Computed values

In2SnSe (space group I-42d, #122), start: HSE06 / G0W0@HSE06 / minimum direct G0W0 band gap (HSE06 starting point): 0.12 eV / excess of the smallest direct quasiparticle bandgap over the fundamental one in one-shot GW from HSE06: 0.00 eV
Y(NO3)3 (yttrium nitrate) (space group P2_1/c, #14) / G0W0@HSE06 / minimum direct G0W0 band gap (HSE06 starting point): 7.90 eV / excess of the smallest direct quasiparticle bandgap over the fundamental one in one-shot GW from HSE06: 0.00 eV
BaSe3 (space group P-421m) / G0W0@HSE06 / minimum direct G0W0 band gap (HSE06 starting point): 2.57 eV / excess of the smallest direct quasiparticle bandgap over the fundamental one in one-shot GW from HSE06: 0.09 eV [expt.: smallest direct gap 1.7 eV (powder, optical absorption edge)]